Computed values

Compound	Space group	Case	observed	Functional	Remark	Result
Rb₂NaCrF₅	P4/mmm, no. 123	-	-	HSE06	-	volume per atom 17.8 Å³/atom
Ba₂AlUO₆	Fm3̄m, no. 225	-	-	r²SCAN	-	theoretical smallest direct gap 2.08 eV
NaFeH3	Pm-3m	-	-	PBEsol	-	crystallographic density D_x 3.49 g cm⁻³; total DOS at the Fermi energy 0.77 per eV per atom
hcp Y	P63/mmc	+1.5% biaxial strain in the (0001) plane	unstrained Y (P63/mmc): resistivity = 72.5 μΩ cm (in the basal plane, 295 K, handbook value)	PBEsol	doubtful	ρ_ph(300 K) in the ab plane 65.95 micro-ohm cm
purple plague (AuAl₂)	-	+0.8% equibiaxial strain in (110)	unstrained AuAl2 (Fm-3m): band gap = 0 eV (a metal, no gap)	PBE+SOC	-	theoretical band gap 0.00 eV
AuSiP	R3m, no. 160	-	-	r²SCAN+rVV10	-	static ε_r 12.9
PdAsP	Cc, no. 9	-	-	HSE06	-	theoretical smallest direct gap 1.23 eV
vacancy-ordered double perovskite Cs2PtBr6	Fm-3m	(110) surface, 3.8 Å film	-	r²SCAN+D3(BJ)-ATM	-	conduction band minimum below the vacuum level 4.43 eV
Ga3P2As	P3m1	-	-	PET-OMAD-S (machine-learned potential)	-	bulk modulus B 73 GPa
MgNi(CO₃)₂	R3̄, no. 148	-	-	r²SCAN	the magnetic order is undecided	maximum local magnetic moment 1.68 μB; μ_0M_s 0.26 T; energy of the lowest non-ferromagnetic order relative to the ferromagnetic state 0.0 meV per magnetic atom
Ca₂CoRuO₆	P2₁/c, no. 14	-	-	r²SCAN	-	net magnetization 0.30 μ_B/atom
YRh3Ga	Pm-3m	-	-	LDA	-	volume per atom 18.0 Å³/atom